First-principles data

| Crystal | Space group | Theory | V/N [A^3/atom] | experiment |
|---|---|---|---|---|
| 4H-silver | - | DFT (PBEsol) | 16.7 | volume = 18.04 Å³/atom (diffraction) |
| ZrLi2Rb2Te4 | C2/m | DFT (r2SCAN) | 31.9 | - |